Calculated properties

RhSbSe (space group Pmn21, orthorhombic) by r2SCAN -> density of electronic states at εF 0.062 per eV per atom
InAsS (space group P21/m, monoclinic) by HSE06 + SOC -> thermoelectric power of the undoped crystal at 300 K with density-of-states scattering 76 uV/K
LaInO3 (space group Imma, orthorhombic), n-type carriers by r2SCAN + SOC -> peak thermoelectric power factor per relaxation time at 300 K 2.9 ×10¹⁰ W/(m K² s), peak thermoelectric power factor per relaxation time at 600 K 7.9 ×10¹⁰ W/(m K² s), peak thermoelectric power factor per relaxation time at 900 K 14 ×10¹⁰ W/(m K² s)
ZrAu2Zn (space group Pmmn, orthorhombic) by r2SCAN -> imaginary part of the interband dielectric function at 0.5 eV 33, imaginary part of the interband dielectric function at 0.75 eV 33, imaginary part of the interband dielectric function at 1 eV 30, imaginary part of the interband dielectric function at 1.25 eV 25, imaginary part of the interband dielectric function at 1.5 eV 24, imaginary part of the interband dielectric function at 2 eV 15
Li2HSbS4 (space group P1, triclinic) by HSE06 -> enthalpy of formation -0.6 eV per atom
CuAl2PN4 (space group I-42m, tetragonal), (1 0 1)-oriented surface by r2SCAN+rVV10 (remark: may be polar) -> surface energy γ 2.8 J/m2
TiCrMn (space group Amm2, orthorhombic), (0 0 1)-oriented surface by r2SCAN -> surface energy γ 2.2 J/m2
SnBi2As3 (space group I4/mmm, tetragonal) by r2SCAN+rVV10 -> R at λ = 450 nm 89 %, R at λ = 550 nm 88 %, R at λ = 633 nm 88 %, R at λ = 650 nm 88 %
ZrRu2In (space group Cmmm, orthorhombic) by MACE-MPA-0 (machine-learned potential) -> atomic volume 17 Å³ per atom
TiPt8 (space group I4/mmm), +0.5% uniaxial strain along [001] by EAM (force field) -> energy difference ΔE with respect to the unstrained lattice 0.147 meV per atom, uniaxial stress (tension positive) 0.591 GPa
K7SrGd2B15O30 (space group R32, rhombohedral) by r2SCAN -> energy above the convex hull 5 meV per atom, cohesive energy 6.25 eV per atom, mass density 2.82 g/cm3
CaPt3O6 (space group Cmmm), holes by HSE06 + SOC -> 300 K Seebeck coefficient when doped to 1e+18 carriers per cubic centimeter 682 uV/K, 300 K Seebeck coefficient when doped to 1e+19 carriers per cubic centimeter 483 uV/K, 300 K Seebeck coefficient when doped to 1e+20 carriers per cubic centimeter 282 uV/K, 300 K Seebeck coefficient when doped to 1e+21 carriers per cubic centimeter 65 uV/K
CsRb2ZrCl8 (space group P2/m, monoclinic) by HSE06 -> largest unsigned sphere-projected magnetic moment among chlorine sites 0.33 μ_B
GdRuO4 (space group P-1, triclinic) by HSE06 -> ion-clamped dielectric constant 7.26, refractive index 2.69, birefringence 0.290, normal-incidence reflectivity from ε∞ 0.210, electronic polarizability αe 11.9 Å³ per formula unit
Cu3O2 (space group Cmmm, orthorhombic) by HSE06 -> maximum local magnetic moment 0.71 μ_B, net magnetization 0.00 T, energy by which FM order is favored over the best competing order -11 meV per magnetic atom
Co2Ni2Cu (space group P-3m1) by r2SCAN -> rigidity modulus 95 GPa, modulus of elasticity 248 GPa
Na4NiPd3O8 (space group C2/m, monoclinic) by r2SCAN+U -> mean Bader charge on sodium atoms 0.87 e, mean Bader charge on nickel atoms 1.27 e, mean Bader charge on palladium atoms 1.25 e, mean Bader charge on oxygen atoms -1.06 e
CoPd2 (space group C2/m), (001) surface, 11.9 Å film by PBEsol -> mean nearest-neighbor separation 2.509 angstrom, film thickness measured between the outermost atomic centers 10.16 angstrom, minimum atomic pair distance r_min 2.457 angstrom
AgAuCuVTe4 (space group P222, orthorhombic) by HSE06 -> maximum phonon frequency at Γ (simulation cell) 280.6 cm^-1, Ag2CuVTe4–Au2CuVTe4 mixing energy (P-42m endmembers as reference) -0.216 meV per atom
Ba2Pd3PtSn4 (space group P-4m2, tetragonal) by r2SCAN -> electric field gradient (EFG) Vzz at barium nuclei -1.05 ×10²¹ V/m², quadrupole asymmetry parameter for barium 0.40, abs(CQ) for Ba 6.01 MHz, highest zero-field quadrupole resonance frequency of the Ba nuclei 3.08 MHz
MnBO3 (space group C2/c, monoclinic) by r2SCAN+U -> net magnetic moment μ 0.8 μ_B/atom
rock-salt LaSb (space group Fm-3m, cubic) by PBEsol -> compression modulus 57 GPa; vs experimental value: bulk modulus = 71.5 GPa (powder, high-pressure X-ray diffraction)
Mn3B2 (space group P4/mbm, tetragonal) by r2SCAN -> compression modulus 248 GPa
Sr3Sn2O7(100)/SiS2(010) heterojunction by r2SCAN+rVV10 with HSE06 band edges -> valence band offset (film relative to the substrate) 1.95 eV, conduction band offset (film relative to the substrate) 2.20 eV